DFT results

r2SCAN+rVV10 predicts that BiCdInBr6 in P-31c, no. 163 has an energy above hull of 66 meV/atom, a cohesive energy of 2.56 eV/atom, a density of 4.85 g/cm³ and a formation energy with spin-orbit coupling of -0.807 eV/atom.

r2SCAN+rVV10 predicts that Rb3IBrF in C2/m, no. 12 has an energy above hull of 63 meV/atom, a cohesive energy of 3.19 eV/atom, a density of 3.53 g/cm³ and a formation energy with spin-orbit coupling of -2.137 eV/atom.

r2SCAN+U predicts that K2CoSi3O8 in P1, no. 1 has an energy above hull of 0.0 meV/atom and a density of 2.86 g/cm³.

r2SCAN gives CaNiOTe in P2_1/m, no. 11 an energy above hull of 198 meV/atom, a cohesive energy of 4.47 eV/atom, a density of 5.45 g/cm³ and a formation energy with spin-orbit coupling of -1.506 eV/atom.

r2SCAN gives AgPN2 in I-42d, no. 122 an energy above hull of 114 meV/atom, a cohesive energy of 4.13 eV/atom and a density of 6.28 g/cm³.

r2SCAN+rVV10 predicts that MgNpCl6 in R-3, no. 148 has an energy above hull of 16 meV/atom, a cohesive energy of 4.01 eV/atom, a density of 3.88 g/cm³ and a formation energy with spin-orbit coupling of -2.183 eV/atom.

r2SCAN+rVV10 predicts that MgZnSe2 in Cm, no. 8 has an energy above hull of 26 meV/atom, a cohesive energy of 3.35 eV/atom and a density of 4.25 g/cm³.

r2SCAN+rVV10 gives In3Te3I in Pnma, no. 62 an energy above hull of 0.0 meV/atom, a cohesive energy of 2.91 eV/atom, a density of 5.56 g/cm³ and a formation energy with spin-orbit coupling of -0.486 eV/atom.

r2SCAN+rVV10 gives Rb2TcCl6 in I4/mmm an energy above hull of 0.0 meV/atom, a cohesive energy of 3.55 eV/atom and a density of 3.34 g/cm³.

r2SCAN predicts that CuMg14AlO16 in P4/mmm, no. 123 has an energy above hull of 71 meV/atom, a cohesive energy of 5.22 eV/atom and a density of 3.83 g/cm³.

r2SCAN gives ruthenium tetraphosphide in C2/c, no. 15 an energy above hull of 21 meV/atom, a cohesive energy of 4.48 eV/atom and a density of 4.69 g/cm³. Experiment gives RuP4 (r (CdP4 type), P21/c) a density of 4.86 g/cm³ (298 K, X-ray density).

r2SCAN+rVV10 gives bismuth tellurium iodide in P2_1/m, no. 11 an energy above hull of 10 meV/atom, a cohesive energy of 2.57 eV/atom, a density of 6.60 g/cm³ and a formation energy with spin-orbit coupling of -0.320 eV/atom. Experiment gives BiTeI (P3m1) a density of 6.91 g/cm³ and a formation enthalpy of -82.58 kJ/mol (298 K, EMF data of Aliev and Babanly 2008).

r2SCAN+rVV10 gives Dy2Te5O13 in P-1, no. 2 (remark: 4f levels left out) an energy above hull of 7 meV/atom, a density of 6.47 g/cm³ and a formation energy with spin-orbit coupling of -1.913 eV/atom.

r2SCAN+rVV10 gives Ba3AlS4Cl in Pnma, no. 62 an energy above hull of 0.0 meV/atom, a cohesive energy of 5.01 eV/atom and a density of 4.06 g/cm³.

r2SCAN+rVV10 predicts that BaMgMnTe3 in Cmcm has an energy above hull of 23 meV/atom, a cohesive energy of 3.73 eV/atom, a density of 5.37 g/cm³ and a formation energy with spin-orbit coupling of -1.215 eV/atom.

r2SCAN+rVV10 predicts that K2YPuSe4 in P2/m, no. 10 has an energy above hull of 3 meV/atom, a cohesive energy of 4.53 eV/atom, a density of 5.15 g/cm³ and a formation energy with spin-orbit coupling of -1.935 eV/atom.